Calculated properties

At the DFT (LDA) level, Sr3BaSbBr5 in Imm2 (-0.8% (010) biaxial strain) shows a theoretical lowest direct band-gap energy E_dir of 1.154 eV. At the PBE0-1/3 level, tetragonal silicon(IV) sulfide (-0.8% (001) biaxial strain) shows a theoretical lowest direct band-gap energy E_dir of 5.621 eV, a strain energy of 0.333 meV per atom and a mean in-plane stress σ_∥ (positive = tensile) of -0.232 GPa. According to HSE06+D3(BJ), a two-dimensional structure of tin monoarsenide in R3m (2-layer slab) has a theoretical lowest direct band-gap energy E_dir of 1.205 eV. At the DD-RSH-CAM level, rock-salt magnesia (uniaxial strain ∥ [111]: +0.75%) shows a theoretical lowest direct band-gap energy E_dir of 8.404 eV. In experiments on unstrained MgO (Fm-3m), the band gap is 7.7 eV (approximate). At the HSE06+D3 level, Zr2Sn2S7Se in P3m1 shows a theoretical lowest direct band-gap energy E_dir of 2.027 eV. At the HSE06+D3(BJ) level, Sn3Hf2S4Se6 in P3m1 shows a theoretical lowest direct band-gap energy E_dir of 1.766 eV and a reciprocal of the direction-averaged inverse hole effective mass of 0.292 m_e. At the HSE06+D3(BJ) level, Ga2In2S3Te in P3m1 shows a theoretical lowest direct band-gap energy E_dir of 1.117 eV and a reciprocal of the direction-averaged inverse hole effective mass of 0.281 m_e. At the rSCAN level, GaAlPAs in R3m shows a theoretical lowest direct band-gap energy E_dir of 1.660 eV. According to evGW0@r2SCAN, Mg3BeTeS3 in R3m has a theoretical lowest direct band-gap energy E_dir of 3.625 eV. At the DFT-HSE06 level, ZnHg2Pb2Se5 in I-4m2 (same cell size and shape as Cd2Hg2ZnSe5) shows a theoretical lowest direct band-gap energy E_dir of 1.320 eV. According to DFT-PBEsol, Ga3In3NP4As in P1 ((010) plane strained biaxially by +1.5%, remaining dimensions unchanged) (remark: doubtful: the gap is so narrow that the bands may be crossed or inverted) has a theoretical lowest direct band-gap energy E_dir of 0.123 eV. At the vdW-DF-C09 level, C10H8Br2Cl2N2Pd in P-1 (at 1 GPa) shows a theoretical lowest direct band-gap energy E_dir of 2.389 eV. According to DFT-HSE06, Al2NP in P3m1 (at 1.5 gigapascals) has a theoretical lowest direct band-gap energy E_dir of 0.264 eV. At the DD-PBE0 level, AlGaInScO6 in R3 shows a theoretical lowest direct band-gap energy E_dir of 4.840 eV. According to DFT-PBEsol, Al2PAs in Pmc21 (at 4 GPa) has a theoretical lowest direct band-gap energy E_dir of 1.630 eV. At the DFT-HSE06 level, Ga5InP3As3 in P3m1 shows a theoretical lowest direct band-gap energy E_dir of 1.115 eV. According to MS1, SnBr2I2 in C2/c has a theoretical lowest direct band-gap energy E_dir of 2.498 eV. At the DFT-HSE06 level, the (0 0 1) facet of lanthanum orthovanadate in I41/a (5.9 Å slab) shows a theoretical lowest direct band-gap energy E_dir of 5.011 eV. According to PBE0, Zr3HfY4O14 in R-3m has a theoretical lowest direct band-gap energy E_dir of 5.285 eV. At the DFT-PBEsol level, chalcopyrite magnesium germanium diphosphide shows a theoretical lowest direct band-gap energy E_dir of 1.292 eV. Measurements on MgGeP2 (sphalerite, F-43m) find a band gap of 2.0 eV. At the DFT-HSE06 level, a sheet of Ge2S3Se (on the lattice of Sn2S3Se) shows a theoretical lowest direct band-gap energy E_dir of 1.368 eV and a reciprocal of the direction-averaged inverse hole effective mass of 0.330 m_e. According to LC-ωPBE+SOC, ordered SnS0.25Se0.75 in R-3m (-3.6% uniaxial deformation along [1-100], cell otherwise fixed) (remark: doubtful: the cells may be in different spin or electronic states, so their differences needn't come from the stated change) has a theoretical lowest direct band-gap energy E_dir of 0.696 eV, a strain energy of 15.41 meV per atom and a uniaxial tensile stress (negative in compression) of -3.750 GPa. In experiments on unstrained SnS0.25Se0.75 (alloy, Pnma), the band gap is 0.94 eV (300 K). According to DD-r2SCANH, PbTl2Br4 in C2/m has a theoretical lowest direct band-gap energy E_dir of 3.655 eV. According to DFT-HSE06, magnesium gallium selenide in P-42m (same cell size and shape as MgIn2Se4) has a theoretical lowest direct band-gap energy E_dir of 1.723 eV and a reciprocal of the direction-averaged inverse hole effective mass of 0.635 m_e. In the lab, unstrained MgGa2Se4 (defect chalcopyrite-like, tetragonal, I-4) shows a band gap of 2.96 eV (powder, 300 K, UV-Vis-NIR diffuse reflectance). According to MS-B86bl, Sr4BaN2S2 in C2/m has a theoretical lowest direct band-gap energy E_dir of 1.191 eV. According to HSE06+D3, Ga2InTeSe2 in P3m1 (+1% (0001) biaxial strain) has a theoretical lowest direct band-gap energy E_dir of 0.793 eV, a strain energy of 1.477 meV per atom and a mean in-plane stress σ_∥ (positive = tensile) of 0.932 GPa. At the DFT-HSE06 level, ZnPb3Se3Te in Pmm2 shows a theoretical lowest direct band-gap energy E_dir of 0.950 eV. At the HSEsol level, CdZn2Te3 in P31m shows a theoretical lowest direct band-gap energy E_dir of 1.728 eV. At the DFT-HSE06 level, SnZnKRb in P21/m (+1.2% (001) biaxial strain) shows a theoretical lowest direct band-gap energy E_dir of 0.958 eV, a strain energy of 0.469 meV per atom and a mean in-plane stress σ_∥ (positive = tensile) of 0.165 GPa. At the HSE06+D3(BJ) level, PtCl3I in C2/m (-1.2% (001) biaxial strain) shows a theoretical lowest direct band-gap energy E_dir of 1.408 eV. At the DFT-PBEsol level, chalcopyrite cadmium tin diphosphide (+3.6% shear, axes [110] and [001]) shows a theoretical lowest direct band-gap energy E_dir of 0.271 eV. Measurements on unstrained CdSnP2 (chalcopyrite, I-42d) find a band gap of 1.17 eV (298 K, direct). According to DFT-HSE06, VBaN3 in Cmcm (at 4 gigapascals) (remark: doubtful) has a theoretical lowest direct band-gap energy E_dir of 0.432 eV.